DFT results

KZnFeF6 in Imma / r²SCAN+U shifted to the HSE06 gap / index of refraction for a-polarized light (589 nm) 1.47 / refractive index along the b axis at 589 nm 1.45 / refractive index n_c at 589 nm 1.46
MnO in Cmc2_1, under biaxial strain of -3% in the (001) plane / r²SCAN+rVV10 / largest local magnetic moment (spin contribution) 4.005 μB / strain energy 8.821 meV atom⁻¹ / mean biaxial stress (tension positive) -3.667 GPa [expt.: unstrained MnO (Fm-3m): ordered moment 5 μB (for Mn, neutron diffraction)]
CsSrUBr6 in P-31c / r²SCAN+U / in-plane (ab) electron effective mass 11 m_0
LaRu4P3 in P4/mmm / r2SCAN meta-GGA / interband imaginary permittivity ε″ at 3 eV 14 / interband imaginary permittivity ε″ at 5 eV 7.9
CdHgZn3Se5 in Imm2, (100) surface plane, thickness t = 4.1 Å / HSE03 / calculated lowest direct band-gap energy E_dir 2.410 eV
NiV9O15 in P-1 / HSE06 hybrid DFT / maximum absolute local magnetic moment on Ni (atomic-sphere integration) 1.66 μB / maximum absolute local magnetic moment on V (atomic-sphere integration) 1.52 μB
Ca5Al2Bi6 in Pbam, (120) surface plane, terminated by a half layer of Ca over CaBi / r²SCAN+rVV10 / surface formation energy 0.53 J m⁻²
NaW6CCl18 in P1 / r²SCAN+U+rVV10 / calculated bandgap energy 1.29 eV
HfMn6Sn6 in P6/mmm / r2SCAN meta-GGA / distance between the nearest manganese and tin atoms 2.75 Å / distance between the nearest hafnium and tin atoms 2.99 Å
Ba24CrSi7O40 in I-4m2 / r²SCAN0 / theoretical density 5.83 g/cm^3 / energy above the convex hull of competing phases 1 meV atom⁻¹
BaYbPBr in R3m / r²SCAN+rVV10 / interband imaginary permittivity ε″ at 3 eV 4.1 / interband imaginary permittivity ε″ at 5 eV 5.7
F-43m BeTe(100) on P42/mmc PtS(101) / r²SCAN+rVV10 with HSE06 band edges / valence band offset (film relative to the substrate) 0.419 eV / conduction band offset (film relative to the substrate) 1.24 eV
kesterite-type Cu2ZnSiSe4, electron transport / HSE06 with spin–orbit coupling / peak τ-scaled power factor σS²/τ at 300 K under the constraint abs(S) ≥ 100 μV K⁻¹ 1.5 ×10¹⁰ W/(m K² s) / peak τ-scaled power factor σS²/τ at 600 K under the constraint abs(S) ≥ 100 μV K⁻¹ 4.4 ×10¹⁰ W/(m K² s)
ZrSiP2 in Pm / PET-OMAD-S (machine-learned potential) / minimum optical phonon frequency ω_min at the Γ point (imaginary modes negative) 154.5 cm⁻¹
Ba2CdAl2O6 in C2/m / HISS / calculated bandgap energy 4.54 eV
CdSiSb2 in I-42d, 600 K / r²SCAN+rVV10 / median MFP of heat-carrying phonons 76 nm / median group velocity of heat-carrying phonons 1.9 km/s / median lifetime of heat-carrying phonons 29 ps
La2Pt4B in P2_1/m, (100) surface plane / DFT (PBEsol) / E_vac − E_F 3.63 eV
CaIn2SbAs in P-3m1, (01-11) surface / r²SCAN+rVV10 (remark: perhaps lowered by a distortion) / surface formation energy 0.75 J m⁻²
fcc Au / r2SCAN meta-GGA / phonon cut-off frequency ν_max 142 cm⁻¹ / average phonon frequency 82 cm⁻¹ / Debye temperature from the first moment of the phonon density of states 157 K / max. phononic bandgap width 0 cm⁻¹ / zero-point energy (ZPE) 15.2 meV atom⁻¹ / heat capacity per unit mass at constant volume and 298 K 0.125 J g⁻¹ K⁻¹ [expt.: Debye temperature 165 K (compiled low-temperature limit)]
GeB4CO6 in F-43m / r2SCAN meta-GGA / theoretical density 3.96 g/cm^3 / cohesive energy (E_coh) 6.36 eV per atom
famatinite Cu3SbS4 in I-42m, (110) surface plane, terminated by CuSbS2 over S / r2SCAN meta-GGA / E_vac − E_F 5.35 eV
BaVSe2S in Amm2, Se 3d, reference: 2H-NbSe2, in space group 194 / r2SCAN meta-GGA / electron binding energy with the Fermi level taken as zero 52.62 eV / core-level shift (CLS) -0.48 eV / ΔBE (initial-state contribution) -0.37 eV / relaxation contribution to the binding energy shift -0.12 eV
Au3ScO6 in P-1, 600 K / r2SCAN meta-GGA / κ-weighted median phonon group velocity for transport along the most conductive direction 2.5 km/s / κ-weighted median phonon lifetime for transport along the most conductive direction 6.0 ps
Tl2Sn2S5 in C2/c / r²SCAN with spin–orbit coupling / valence-band spin-splitting energy 0.00 meV / spin-splitting parameter α of the valence band 0.00 eV Å / conduction-band spin splitting 0.00 meV / conduction-band spin-splitting constant α 0.00 eV Å
ML MoSSe (S side down)/TaC(100) interface / r²SCAN+rVV10 / unrelaxed work of adhesion 0.731 J m⁻² / sheet-to-surface distance 2.94 Å / work function Φ of the contact 3.64 eV / change in E_vac after adding the 2D layer 0.237 eV
LaPtAg2 in Cmcm / r2SCAN meta-GGA / CIELAB lightness 77 / CIELAB red-green coordinate a* 2 / yellowness (b*) 6 / CIELAB chroma C* 6
Ba6Te2Se3S in C2/m, p-type transport / HSE06 with spin–orbit coupling / peak τ-scaled power factor σS²/τ at 300 K under the constraint abs(S) ≥ 100 μV K⁻¹ 5.2 ×10¹⁰ W/(m K² s)
Er2Pd2In in P4/mbm / r2SCAN meta-GGA / Pd-site V_zz 12.1 ×10²¹ V/m² / EFG asymmetry (Pd) 0.23 / absolute value of the nuclear quadrupole coupling constant of palladium 194 MHz / Pd NQR frequency ν_NQR (highest line) 57.5 MHz / In-site V_zz 9.53 ×10²¹ V/m² / EFG asymmetry (In) 0.00
Ag6ZnIn2 in P42/mnm / r2SCAN meta-GGA / real part of the dielectric function at 633 nm -18 / Im(ε) at 633 nm 11
NiPdIn2 in Fm-3m / r2SCAN meta-GGA / formation energy per atom -0.31 eV per atom
CaYAg in I4mm / r2SCAN meta-GGA / mean Bader effective charge Q_B of Ca 1.22 e / mean Bader effective charge Q_B of Y 0.72 e / mean Bader effective charge Q_B of Ag -1.94 e
Ti10In3Sb3 in P-62m / r2SCAN meta-GGA / Fermi-level DOS including spin-orbit effects 0.63 per eV per atom